Task: give the experimental result for CdH2C4N2O2 (C2/c, Z = 8, 100 K, diffraction).
Answer: cell volume 920.2 Å³, or 10.46 Å³ per atom

Q: What cell volume has been measured for Ta2Co (I4/mcm, 12 atoms per cell, diffraction)?
A: 185.9 Å³, or 15.49 Å³ per atom.

Task: give the experimental result for Ti5Re24 (χ, αMn type, I-43m, Z = 2, 83 at.% Re).
Answer: cell volume 883.4 Å³, or 15.23 Å³ per atom

Q: What cell volume has been measured for MnO2 (Pnma, 12 atoms per cell, 298 K, time-of-flight neutron powder diffraction)?
A: 120.1 Å³, or 10.01 Å³ per atom.

Q: What cell volume has been measured for V2CdO4 (Fd-3m, Z = 8, diffraction)?
A: 657.4 Å³, or 11.74 Å³ per atom.

Q: What cell volume has been measured for C5H9O2N9S (P-1, Z = 2, 150 K, diffraction)?
A: 521.5 Å³, or 10.03 Å³ per atom.

Task: give the experimental result for LiSiBO4 (I-4, 14 atoms per cell).
Answer: cell volume 132.3 Å³, or 9.45 Å³ per atom

Q: What cell volume has been measured for RbZnF3 (Pm-3m, Z = 1)?
A: 70.04 Å³, or 14.01 Å³ per atom.

Task: give the experimental result for DyH2 (fcc, Fm-3m, 12 atoms per cell).
Answer: cell volume 140.7 Å³, or 11.72 Å³ per atom

Q: What cell volume has been measured for PtTe (NiAs type, P63/mmc, Z = 2)?
A: 80.98 Å³, or 20.25 Å³ per atom.

Task: give the experimental result for Pu5Ir3 (W5Si3 type, I4/mcm, Z = 4, X-ray diffraction).
Answer: cell volume 684.4 Å³, or 21.39 Å³ per atom

Q: What cell volume has been measured for TiAs (B8_1, P63/mmc, 4 atoms per cell, high temperature phase)?
A: 70.29 Å³, or 17.57 Å³ per atom.

Task: give the experimental result for Ge3U (ordered Cu3Au type, Pm-3m, Z = 1).
Answer: cell volume 74.35 Å³, or 18.59 Å³ per atom

Q: What cell volume has been measured for CdH4C4N10 (Pbcn, Z = 4, 296 K, diffraction)?
A: 813.5 Å³, or 10.70 Å³ per atom.

Task: give the experimental result for Pb2Br2CO3 (phosgenite type, P4/mbm, Z = 4).
Answer: cell volume 634.6 Å³, or 19.83 Å³ per atom

Task: give the experimental result for K3AgO2 (P212121, Z = 16, diffraction).
Answer: cell volume 2039 Å³, or 21.24 Å³ per atom

Task: give the experimental result for TaGe2 (P6222, Z = 3, diffraction).
Answer: cell volume 142.1 Å³, or 15.79 Å³ per atom

Q: What cell volume has been measured for BaNiO2 (Cmcm, 16 atoms per cell, diffraction)?
A: 249.3 Å³, or 15.58 Å³ per atom.

Task: give the experimental result for Eu(FeAs)2 (I4/mmm, 10 atoms per cell, single crystal, 295 K, single-crystal X-ray diffraction).
Answer: cell volume 186.4 Å³, or 18.64 Å³ per atom

Task: give the experimental result for PdAs2 (pyrite, Pa-3, 12 atoms per cell, powder, Debye-Scherrer X-ray diffraction).
Answer: cell volume 214.2 Å³, or 17.85 Å³ per atom

Q: What cell volume has been measured for Hg3O2(SO4) (schuetteite, P3121, 30 atoms per cell)?
A: 429.7 Å³, or 14.32 Å³ per atom.

Q: What cell volume has been measured for Ho (hcp, P63/mmc, 2 atoms per cell, 297 K)?
A: 62.28 Å³, or 31.14 Å³ per atom.

Task: give the experimental result for NdInAg2 (Fm-3m, Z = 4).
Answer: cell volume 349.5 Å³, or 21.84 Å³ per atom

Task: give the experimental result for Co2VGa (L2_1 cubic full Heusler, Fm-3m, Z = 4, 300 K, powder XRD).
Answer: cell volume 193.4 Å³, or 12.09 Å³ per atom